According to DFT (r2SCAN), the Mössbauer signal from 237Np nuclei in Ba2SrNpO6 (space group P21/c) has a Np Mössbauer shift δ (w.r.t. NpAl2) of -63 mm/s. According to DFT (r2SCAN), NbV2Ga2 (space group C2/m) has a lightness (L*) of 78, a color coordinate a* of 0.00, a colour coordinate b* of -1 and a CIELAB chroma C* of 1. According to DFT (r2SCAN), the O vacancy neighboring a substitutional N impurity at the O site (V_O–N_O) in ordered Hf0.5Zr0.5O2 (space group Pc) (compositionally ordered alloy) (remark: a level of N_O–v_O may be missing) has a charge-state transition level (+3/+1) referenced to the VBM of 1.05 eV, a charge-state transition level (+1/0) referenced to the VBM of 3.21 eV, a charge-state transition level (0/-1) referenced to the VBM of 3.31 eV, a charge-state transition level (-1/-2) referenced to the VBM of 4.46 eV and a charge-state transition level (-2/-3) referenced to the VBM of 4.56 eV. At the DFT (r2SCAN) level, Mg2CuIn (space group Amm2) shows an absorptive part of the interband relative permittivity at 0.5 eV of 74, an absorptive part of the interband relative permittivity at 0.75 eV of 25, an absorptive part of the interband relative permittivity at 1 eV of 19, an absorptive part of the interband relative permittivity at 1.25 eV of 28, an absorptive part of the interband relative permittivity at 1.5 eV of 38 and an absorptive part of the interband relative permittivity at 2 eV of 23. At the r²SCANh+SOC level, ordered MgSe0.75Te0.25 (space group Cm) (-1% strain applied along the [010] axis) shows a computed bandgap of 2.98 eV. At the r²SCAN+rVV10 level, C15H11ClO2 (space group P21) shows a mean atomic volume of 9.9 Å³ per atom. At the hybrid DFT (HSE06) level, NaTbTe2 (space group R-3m) shows a magnetization M of 1.50 μB per atom. At the r²SCAN+rVV10 level, ZrS3 (space group P21/m) shows a bulk modulus K of 43 GPa. At the SCAN+rVV10 level, Hf2ZrCN2 (space group P3m1) shows a mean density of states in a window of roughly ±0.2 eV centred on EF of 0.253 states/eV per atom. According to DFT (LDA), ordered HfTa0.5Nb0.5Ge (space group Immm) (sheared by +1.5% between the [001] and [010] axes) has a computed bandgap of 0.00 eV. According to DFT (r2SCAN), NdRh2Ge2 (space group I4/mmm) (remark: metallic, and in good metals electrons carry most of the heat) has a ratio of bulk to shear moduli (K/G) of 1.87, a longitudinal wave speed cL of 5.05 km s⁻¹, a transverse speed of sound of 2.82 km s⁻¹, an average acoustic velocity of 3.14 km s⁻¹, a Debye characteristic temperature of 356 K and a κL,min of 0.86 W m-1 K-1. At the r²SCAN+U level, NiV2O6 (space group C2/m) shows a mean atomic volume of 11.0 Å³ per atom. Experiment gives NiV2O6 (P-1) a volume of 10.88 Å³/atom (diffraction). According to r²SCAN with HSE06 band edges, a substitutional F impurity at the O site (F_O) in Na3Cd2AsO6 (space group C2/m) (Wyckoff position 8j (0.21, 0.36, 0.71), chemical potential limit giving the lowest defect formation energy) (remark: further charges may be stable) has an E_form (EF at midgap) of -0.36 eV. At the DFT (r2SCAN) level, La2ScSnC (space group P4/mmm) shows an enthalpy of formation of -0.62 eV per atom. According to r²SCAN+rVV10, Sc3Te4 (space group Cmmm) has a density ρ of 5.45 g cm⁻³, an energy relative to competing phases of 19 meV per atom, a cohesive energy per atom of 4.67 eV per atom and a D(EF) of 0.34 per eV per atom. According to DFT (r2SCAN), Co2Ru5 (space group P-3m1) has a density ρ of 11.50 g cm⁻³, an energy relative to competing phases of 61 meV per atom, a cohesive energy per atom of 5.79 eV per atom and a D(EF) of 0.90 per eV per atom. According to DFT (r2SCAN), MgTiGa2 (space group P4/mmm) has a unit-cell parameter a of 4.077 Å, a c of 3.894 Å, a density ρ of 5.429 g cm⁻³, an average distance from each atom to its closest neighbor of 2.819 Å, a minimum first-shell distance around Ti of 2.819 Å and a maximum first-shell bond length around titanium of 2.883 Å. According to r²SCAN+rVV10, NiC8H12S4 (space group P-1) has a distance to the convex hull of 99 meV per atom, a cohesive energy per atom of 4.39 eV per atom and a density ρ of 1.81 g cm⁻³. At the r²SCAN with HSE06 band edges level, interstitial Mg in MgSe2O5 (space group Pbcn) (remark: further charges may be stable) shows a number of unpaired electrons in the +2 charge state of 0.00, a number of unpaired electrons in the +1 charge state of 1 and a number of unpaired electrons in the 0 charge state of 0.00. According to r²SCAN+rVV10, Ag4CaSb2 (space group R-3m) has a mean atomic volume of 21.9 Å³ per atom. According to DFT (r2SCAN), SrMgPd (space group Pnma) has a plasma energy ħω_p of 4.0 eV, a vF,rms of 0.62 ×10⁶ m/s, a spin-summed Fermi-level DOS of 0.40 per eV per atom, a λ of 0.19, a transport electron-phonon coupling constant of 0.19 and a median phonon energy weighted by α_tr²F(ω)/ω of 11 meV. According to r²SCAN+rVV10, amorphous aluminum lanthanum oxynitride (La/(Al+La) = 0.46, N/(N+O) = 0.14) (remark: a learned potential made the glass) has an electronic dielectric constant εel of 3.84 and a total static dielectric constant of 17.8. According to DFT (r2SCAN), PuTc4As2 (space group Cmmm) has a computed bandgap of 0.00 eV. At the hybrid DFT (HSE06) level, SbSI (space group Pnma) shows a computed bandgap of 2.07 eV. Experimentally, it has a band gap of 1.89 eV (paraelectric orthorhombic Pnma, single crystal, 300 K, optical absorption spectroscopy).